Within r2SCAN, monoclinic CaAgAu [C2/m] is found to have an elastic constant C$_{46}$ of 1.9 GPa.

orthorhombic La$_{2}$Ni$_{2}$Ga$_{3}$Sn [Cmmm] was studied in r2SCAN, where its lightness (L*) equals 74, its a* coordinate in CIELAB color space equals 0.00, its color parameter b* equals 4 and its C*$_{ab}$ equals 4.

CsCaLaNi6P6 [P4/nmm] was studied in r2SCAN, where its V/N equals 17 Å^3/atom.

ZnS (001) covered by Lu$_{3}$Si$_{5}$ was studied in r2SCAN, where its interfacial energy equals -1.01 J/m^2.

hexagonal RbSrCO$_{3}$F [P-6m2] (-1% (10-10) biaxial strain) was studied in r2SCAN, where its V/N equals 16 Å^3/atom. In the lab, unstrained RbSrCO3F (P-6m2) shows a volume of 16.65 Å³/atom (293 K, diffraction).

Electrons as charge carriers in monoclinic ordered Sc$_{0.25}$Ga$_{0.75}$N [Cm] was studied in HSE06+SOC, where its Seebeck coefficient (1e+18 cm⁻³ doping, 600 K) equals -396 uV/K, its Seebeck coefficient (1e+19 cm⁻³ doping, 600 K) equals -206 uV/K and its Seebeck coefficient (1e+20 cm⁻³ doping, 600 K) equals -67 uV/K.

Within r2SCAN, BaTiTeO6 [P312] (at 600 K) is found to have a 100 × F$_{cubic}$/F$_{harmonic}$ at classical thermal displacements of 20, a percent 4-phonon contribution to τ⁻¹ of heat-carrying phonons of 12 and a percentage contribution of tunneling to thermal conductivity of 13.

Within HSE06, CuHg2AlTe4 [Pmn21] is found to have a net spin moment of 0.0 μ_B/atom.

Gd2TiO5 [P21/c] was studied in r2SCAN, where its ΔH$_{f}$ equals -3.6 eV atom⁻¹.

Within DD-RSH-CAM, the point defect v$_\text{O}$ in orthorhombic CaY$_{2}$O$_{4}$ [Cmcm] (Wyckoff position 4c at (0, 0.47, 0.25)) (remark: further charges may be stable) is found to have a (+/2+) CTL above the VBM of 3.99 eV, a (+/2+) CTL below the CBM of 2.19 eV, a (0/+) CTL above the VBM of 5.28 eV and a donor ionization energy (0/+) of 0.90 eV.

Within HSE06, orthorhombic Er$_{2}$SiO$_{4}$Se [Pbcm] (remark: 4f levels left out) is found to have a computed lowest direct bandgap of 3.72 eV.

Within r2SCAN+rVV10, triclinic C$_{6}$H$_{2}$N$_{2}$S$_{2}$ [P-1] is found to have an elastic constant C$_{11}$ of 22.0 GPa, an elastic constant C$_{12}$ of 12.3 GPa, an elastic constant C$_{13}$ of 13.7 GPa, an elastic constant C$_{22}$ of 35.6 GPa, an elastic constant C$_{23}$ of 6.8 GPa and an elastic constant C$_{33}$ of 19.1 GPa.